First-principles data

monoclinic Ba2PbSnSe3S in #6, uniaxial strain ∥ [001]: +2% / DFT-PBEsol (remark: without LO-TO splitting) / top zone-centre optical mode 192 cm^-1
A15 V3Si in Pm-3n / DFT (LDA) / G (polycrystalline average) 43.6 GPa / polycrystalline Young's modulus E 123 GPa / isotropic Poisson's ratio 0.408 / c11 246 GPa / c12 212 GPa / c13 212 GPa [measured: Young's modulus = 213 GPa (ultrasonic), Poisson's ratio = 0.298, C11 = 287.3 GPa (A15, single crystal, 298 K), C12 = 120.9 GPa (A15, single crystal, 298 K)]
trigonal potassium platinum carbide K2PtC2 in #164 / DFT-r2SCAN / modulus of rigidity 19.7 GPa / Young modulus 51.4 GPa / Poisson's coefficient ν 0.30 / mass density 4.16 g cm⁻³ / hydrostatic bulk modulus 29.6 GPa / universal elastic anisotropy (AU) 15
tetragonal Ta-Nb-Pd compound TaNbPd in #129 / SG4 / enthalpy of formation -0.27 eV/atom
orthorhombic Y-Pt-Zn compound Y2Pt4Zn5 in #69 / DFT-r2SCAN / average Bader volume of Y 15.9 Å3 / average Bader volume of Pt 23.3 Å3 / average Bader volume of Zn 14.4 Å3
cubic scandium carbide Sc4C3 in #220, Al on the C site (AlC), in the growth regime where the defect forms most readily / r²SCAN with HSE06 band edges / midgap formation energy 4.16 eV
Cu4Al in P213, at 600 K / DFT-r2SCAN (remark: metallic, and in good metals electrons carry most of the heat; by r2SCAN, their part is 43 W/(m K) at 300 K; the lattice part leaves out scattering by electrons, so may be too high) / lattice heat conductivity 1.1 W/m·K / monoisotopic lattice thermal conductivity 1.1 W/m·K / lattice thermal conductivity κL for 100 nm grains 1.0 W/m·K / lattice thermal diffusivity αL 0.34 mm²/s / volumetric heat capacity at constant volume 3.33 MJ/(m³ K) / heat-capacity-weighted relative anharmonic linewidth (% of phonon frequency) 5.3
tetragonal Mg2GeS4 in #121 / DFT-r2SCAN / distance to the convex hull 58 meV per atom / cohesive energy Ec 3.84 eV/atom / mass density 2.46 g cm⁻³